crystal  symmetry  system  experiment  functional  remark  result
tetragonal silver gold fluoride Ag$_4$AuF  P4/mmm  -  -  DFT (r2SCAN)  -  plasma energy ħω_p 6.23 eV; Fermi velocity v$_F$ (rms) 10.9 ×10⁵ m/s; product of electrical resistivity ρ and carrier mean free path λ 14.6 ×10⁻¹⁶ Ω m²; ħω_p,min 2.79 eV; largest principal value of ω$_p$ 7.37 eV; ρ × λ (best axis) 10.6 ×10⁻¹⁶ Ω m²
monoclinic Ag$_2$HgGeS$_3$Te  Cm  (001)-plane biaxial strain: -1.5%  -  SevenNet-0 (machine-learned potential)  -  lowest zone-centre optic mode frequency (negative when imaginary) 22.57 cm-1
perovskite SmRhO$_3$  -  T = 300 K  -  DFT (r2SCAN)  -  lattice contribution to the thermal conductivity 7.4 W m-1 K-1; κ$_L$ (isotopically pure) 7.5 W m-1 K-1; κ$_L$ at 100 nm grain size 5.1 W m-1 K-1; thermal diffusivity α (lattice only) 2.7 mm²/s; isochoric volumetric heat capacity 2.74 MJ/(m³ K); mode-heat-capacity-weighted average anharmonic linewidth as a percentage of frequency 1.7
HfRhSn  F-43m  -  -  DFT (r2SCAN)  -  orbital-resolved DOS at E$_F$ for Hf 5d (eV⁻¹ per Hf atom) 1.68; orbital-resolved DOS at E$_F$ for Rh 4d (eV⁻¹ per Rh atom) 0.74; orbital-resolved DOS at E$_F$ for Sn 5s (eV⁻¹ per Sn atom) 0.017; orbital-resolved DOS at E$_F$ for Sn 5p (eV⁻¹ per Sn atom) 0.95
C13H7F4N  Pc  -  -  r2SCAN+SOC  -  valence-band spin splitting 0.00 meV; CB spin splitting 0.00 meV
monoclinic cesium beryllium oxide Cs$_2$BeO$_2$  P2$_1$/c  -  -  hybrid DFT (HSE06)  -  calculated min. direct gap 4.18 eV; calculated E$_{gap}$ with SO coupling 4.13 eV
orthorhombic Ba-Zn compound Ba$_3$Zn$_4$  Cmcm  -  -  DFT (r2SCAN)  -  ρλ figure of merit along the worst transport axis 35.9 ×10⁻¹⁶ Ω m²
Mg2Ni6B  Fm-3m  -  -  DFT (r2SCAN)  -  CIE L* 81; redness (a*) -1; yellowness (b*) 7; chroma (C*$_{ab}$) 7
monoclinic Cu$_2$SiTe$_3$  Cc  -  -  r2SCAN+rVV10 and r2SCAN  -  elastic modulus c$_{46}$ -8.9 GPa
monoclinic Ag$_2$Al$_2$TeSe$_3$  C2  Mg on the Al site ($\mathrm{Mg_{Al}}$)  -  r2SCAN+rVV10 with HSE06 band edges  -  number of unpaired electrons per defect of charge 0 1; number of unpaired electrons per defect of charge -1 0.00
trigonal Ca-Pd-Au-In compound Ca$_2$PdAu$_3$In$_2$  P3m1  -  -  DFT (r2SCAN)  -  total DOS at the Fermi energy calculated with SOC 0.48 per eV per atom
orthorhombic SrMnO$_2$I  Cmcm  -  -  DFT (r2SCAN)  -  site-averaged Mn spin moment (incl. induced contributions) 3.95 μB
hexagonal hafnium antimonide Hf$_5$Sb$_3$  P6$_3$/mcm  (11$\bar{2}$0) surface  -  DFT (r2SCAN)  -  work function Φ 4.32 eV
tetragonal Ba$_2$ZnTe$_2$F$_2$  P$\bar{4}$m2  -  -  r2SCAN+rVV10  -  elastic modulus c$_{11}$ 92.8 GPa; elastic modulus c$_{12}$ 24.2 GPa; elastic modulus c$_{13}$ 37.3 GPa; elastic modulus c$_{33}$ 50.1 GPa; elastic modulus c$_{44}$ 33.2 GPa; elastic modulus c$_{66}$ 24.3 GPa
rhombohedral GeP$_2$Se$_6$  R3  -  -  r2SCAN+rVV10  -  modulus of rigidity (G) 15.8 GPa; elastic modulus 38.7 GPa; Poisson ratio 0.23; ρ 4.53 g cm⁻³; bulk modulus 20.7 GPa; A$_U$ 3.6
rhombohedral cesium bismuth copper fluoride Cs$_2$BiCu$_3$F$_{12}$  R$\bar{3}$m  -  -  r2SCAN+U  -  E above hull 23 meV atom⁻¹; ρ 4.82 g cm⁻³; ΔE$_f$ with SOC -2.245 eV per atom
LaNb(PO4)2(SO4)  Cc  -  -  DFT (r2SCAN)  without LO-TO splitting  top zone-centre optical mode 1306 cm-1
monoclinic Ni-Pt-Au compound NiPtAu$_2$  P2/m  -  -  PBEsol+DMFT  -  largest long-lived d-shell local moment in the paramagnetic state 0.753 μB; maximum instantaneous local moment of a d shell 1.043 μB
Rb₂PtCl₂F₄  I4/mmm, No. 139  -  -  DFT (r2SCAN)  -  E above hull 27 meV atom⁻¹; cohesive energy 3.54 eV per atom; ρ 4.60 g cm⁻³; ΔE$_f$ with SOC -2.077 eV per atom
triclinic Ni$_3$Mo$_2$O$_8$(SeO$_3$)  P$\bar{1}$  -  -  r2SCAN+U  -  conduction-band effective mass 9.70 m_0
SrLaCuSeS2  Cmcm  -  -  GW (G0W0 from r2SCAN)  -  quasi-particle pole strength at the conduction band bottom 0.79
cubic ordered ZnTe$_{0.125}$Se$_{0.875}$  F$\bar{4}$3m  Te-on-Se antisite defect ($\mathrm{Te_{Se}}$), 4b (0.5 0.5 0.5), allowed μ$_i$ giving the lowest defect E$_{form}$  -  r2SCAN with HSE06 band edges  -  formation energy at the VBM for charge state 0 0.08 eV
triclinic InTeI  P$\bar{1}$  -  InTeI (P21/c): volume = 38.96 Å³/atom (diffraction)  optPBE-vdW  -  mean atomic volume 41.5 Å³/atom
rhombohedral Hf$_2$PSe$_2$  R$\bar{3}$m  -  -  optB88-vdW  -  lowest zone-centre optic mode frequency (negative when imaginary) 77.01 cm-1
cubic mercury fluoride HgF$_2$  Fm$\bar{3}$m  -  -  DFT (r2SCAN)  -  K/μ 5.69; P-wave velocity V$_P$ 3.74 km/s; transverse speed of sound 1.41 km/s; average speed of sound 1.60 km/s; Debye characteristic temperature 197 K; minimal lattice thermal conductivity (k$_{min}$) 0.62 W m-1 K-1
monoclinic Pb$_2$HgS$_2$I$_2$  C2/m  (010) surface, 11.1 Å thick film  -  HISS  -  CBM depth below vacuum 3.26 eV
tetragonal copper indium gallium selenide CuInGa$_4$Se$_8$  P$\bar{4}$2m  -  -  r2SCAN+rVV10  -  mean atomic volume 24.1 Å³/atom
monoclinic praseodymium bromide Pr$_2$Br$_5$  P2$_1$/m  -  -  hybrid DFT (HSE06)  4f levels left out  calculated energy gap 0.92 eV
trigonal beryllium aluminum carbide BeAl$_2$C$_2$  P$\bar{3}$m1  -  -  DFT (r2SCAN)  -  calculated energy gap 1.36 eV
orthorhombic BaSeS$_3$  Pnma  T = 600 K  -  r2SCAN+rVV10  -  cubic force at classical thermal amplitudes (% of harmonic) 27; percentage of the inverse lifetime of heat-carrying phonons due to four-phonon collisions 14; percentage of κ$_{lat}$ carried by phonon coherences 27
hexagonal Ac$_3$WO$_6$Cl$_3$  P6$_3$/m  -  -  DFT (r2SCAN)  -  mean atomic volume 17.5 Å³/atom
rhombohedral Pb$_5$S$_2$Se$_2$Te  R3m  -  -  DFT (r2SCAN)  -  ΔE$_f$ -0.64 eV per atom